* Ba2Cu2TeSF2 in P4mm: r2SCAN meta-GGA (remark: has imaginary modes; without LO-TO splitting) highest zone-center phonon 278 cm-1
* Li5Ce3S8 in R-3m, No. 166: r2SCAN meta-GGA spin polarisation of current 100 %
* LiNbCoAl in F-43m, No. 216: r2SCAN meta-GGA bulk modulus 155 GPa
* Sm2SiO4Te in Pbcm, No. 57, at T = 300 K: r2SCAN meta-GGA lattice thermal conductivity (a) 2.7 W/(m K), lattice thermal conductivity (b) 3.3 W/(m K), lattice thermal conductivity (c) 2.1 W/(m K)
* Bi (01-12)/1L-WS2 junction: r²SCAN+rVV10 with HSE06 band edges (remark: this method failed a lab check: a barrier's change between two contacts, against spectra) electron barrier 0.533 eV, hole barrier 1.53 eV
* ZrGeO4 in I41/a: r2SCAN meta-GGA (remark: without LO-TO splitting) highest zone-center phonon 794 cm-1 [experiment: highest zone-centre phonon = 802 cm⁻¹ (powder, Raman spectroscopy)]
* AlAs (110) [F-43m]/Ge (110) [Fd-3m] heterojunction: r²SCAN+rVV10 with HSE06 band edges valence offset (film less substrate) -1.29 eV, conduction offset (film less substrate) 0.02 eV [experiment: the interface of Ge with AlAs: valence band offset = 0.95 eV (Ge's edge is the higher), conduction band offset = 0.55 eV (AlAs's edge is the higher, 300 K)]
* Sc6Ni2Rh in Immm, No. 71: r2SCAN meta-GGA unscreened plasma energy of free electrons 2.00 eV, least unscreened plasma energy over polarisations 1.73 eV, lowest plasmon 12.26 eV, plasmonic quality −ε1/ε2 at 633 nm 0.00, sunlight absorbed by an opaque piece 44 %, daylight through a 10 nm film 23 %
* Hf2CuAl3 in R-3m, No. 166: r2SCAN meta-GGA mean spins with what they induce (Hf) 0.30 μB
* CuInO3 in R3m, No. 160: r²SCAN+D3(BJ) density of states within about 0.4 eV of the Fermi level 0.355 states/eV per atom
* PrZn11 in I41/amd: r2SCAN meta-GGA resistivity times mean free path along worst axis 25.3 ×10⁻¹⁶ Ω m²
* CaCd2P2 in P-3m1, -2% biaxial strain in the (0001) plane: DFT (PBEsol) volume 21.1 Å³/atom [experiment: unstrained CaCd2P2 (P-3m1): volume = 22.28 Å³/atom (diffraction)]
* Ti2ZnSb3 in P-4m2, No. 115, 121Sb Mössbauer parameters: r2SCAN meta-GGA mean isomer shift against InSb 0.33 mm/s
* Mg2Rh3Ga2 in C2/m, No. 12: r2SCAN meta-GGA mean Bader charge (Mg) 1.59 e, mean Bader charge (Rh) -1.28 e, mean Bader charge (Ga) 0.33 e
* BaRu2P2 in I4/mmm, No. 139: r2SCAN meta-GGA reflectance (450 nm) 39 %, reflectance (550 nm) 40 %, reflectance (633 nm) 48 %, reflectance (650 nm) 49 %
* RbZnIBr2 in P2_1/m, No. 11: r²SCAN+rVV10 energy above hull 43 meV/atom, cohesive energy 2.68 eV/atom, density 3.97 g/cm³, formation energy with spin-orbit coupling -1.290 eV/atom
* SnBr2 in C2/m, -1.5% uniaxial strain along [100]: rVV10 (remark: without LO-TO splitting) highest zone-center phonon 153 cm-1
* CsNdZnTe3 in Cmcm, No. 63, temperature: 300: Boltzmann equation in r²SCAN+rVV10 mean lattice thermal conductivity at 300 K by the Boltzmann equation in r2SCAN 0.93 W/(m K), lattice thermal conductivity in its worst direction at 300 K by the Boltzmann equation in r2SCAN 0.40 W/(m K), ratio of the best direction's lattice thermal conductivity to the worst's at 300 K by the Boltzmann equation in r2SCAN 3.77, mean width of the phonons, as a share of their frequency, in r2SCAN with dispersion forces at 300 K 2.8 %, share of the lattice thermal conductivity that is tunnelling between modes in r2SCAN with dispersion forces at 300 K 9.84 %
* Mg3CdO4 in Pmmm, holes: HSE06+SOC highest power factor over relaxation time (300 K) 10 ×10¹⁰ W/(m K² s), highest power factor over relaxation time (600 K) 25 ×10¹⁰ W/(m K² s), highest power factor over relaxation time (900 K) 46 ×10¹⁰ W/(m K² s)
* Mg2NiRuSb2 in Ibam: r2SCAN meta-GGA states at Fermi level with spin-orbit coupling 0.45 per eV per atom
* Ni3Sn4 in C2/m: r2SCAN meta-GGA shear modulus 55.4 GPa, Young's modulus 143 GPa, Poisson ratio 0.29, density 8.71 g/cm³, hydrostatic bulk modulus 112 GPa, universal anisotropy index 0.38 [experiment: shear modulus = 50 GPa (293 K, from Young's modulus and Poisson's ratio measured in compression), Young's modulus = 136 GPa, Poisson's ratio = 0.33 (monoclinic), density = 8.65 g/cm³ (298 K)]
* Ca2Pd2Si in Fdd2, No. 43: r2SCAN meta-GGA volume 21.0 Å³/atom
* GdLu2H3O3 in Imm2: an estimate of Ce³⁺'s light (PBEsol ΔSCF and a learned potential's force constants, scaled to measurement) estimated energy of Ce³⁺'s 5d-4f emission 2.17 eV
* amorphous silicon tantalum oxynitride (Si0.82Ta0.18O1.763N0.218): r2SCAN meta-GGA (remark: a learned potential made the glass) formation energy -2.659 eV/atom